Calculated properties

| Formula | Symmetry | Case | Theory | Average volume per atom [Å³/atom] | observed |
|---|---|---|---|---|---|
| trigonal TlCaBiI$_6$ | P312 | - | r2SCAN+rVV10 | 44.3 | - |
| orthorhombic BaCu$_3$InS$_4$ | Ama2 | - | DFT-r2SCAN | 21.1 | - |
| Ge3S5Se | Cm | - | r2SCAN+rVV10 | 20.4 | - |
| monoclinic Nb$_2$VO$_7$ | Cm | - | r2SCAN+U+rVV10 | 13.2 | - |
| monoclinic AcSbO$_4$ | P2$_1$/c | - | DFT-r2SCAN | 15.6 | - |
| AgSn2Te3 | P-3m1 | - | DFT-r2SCAN | 29.2 | - |
| Ni2Ge0.5Fe0.5O4 | Fd-3m | random alloy | r2SCAN+U | 10.0 | - |
| Pd2CuAg2 | C2/c | - | DFT-r2SCAN | 15.2 | - |
| RbNaTlF3 | P21/m | - | DFT-r2SCAN | 20.1 | - |
| La5MgCu4 | P4/mmm | - | DFT-r2SCAN | 25.7 | - |
| orthorhombic AuAgInSn$_3$ | Pmm2 | - | DFT-r2SCAN | 24.9 | - |
| monoclinic C$_{14}$H$_{17}$NO$_2$ | P2$_1$ | - | r2SCAN+rVV10 | 8.5 | - |
| SrYZn | I4/mmm | - | DFT-HSE06 | 33.2 | - |
| trigonal Ba$_{13}$Au$_{14}$Bi$_{14}$ | P-3 | - | DFT-r2SCAN | 33.9 | - |
| monoclinic CaNiSn | C2/m | - | DFT-r2SCAN | 22.2 | - |
| monoclinic CsIn$_5$S$_8$ | C2/m | - | DFT-r2SCAN | 24.4 | - |
| monoclinic CoPdPt$_6$Si$_4$ | Pm | - | DFT-PBEsol | 14.0 | - |
| monoclinic molybdenum diarsenide | C2/m | -0.8% biaxial strain in the (001) plane | DFT-HSE06 | 16.3 | unstrained MoAs2 (C2): volume 16.77 Å³/atom (diffraction) |
| KRbAl2S4 | Pm | - | DFT-PBEsol | 30.0 | - |
| tetragonal Rb$_3$Pa$_2$O$_5$F$_2$ | I4/mmm | - | DFT-r2SCAN | 18.9 | - |
| monoclinic cesium dititanate | C2/m | - | r2SCAN-L | 17.9 | - |
| orthorhombic BaYAgTe$_2$S | Cmcm | - | r2SCAN+rVV10 | 29.0 | - |
| Y2ZrAl6 | P6/mmm | - | DFT-r2SCAN | 19.8 | - |
| monoclinic K$_2$NbBr$_2$Cl$_4$ | C2/m | - | r2SCAN+rVV10 | 28.1 | - |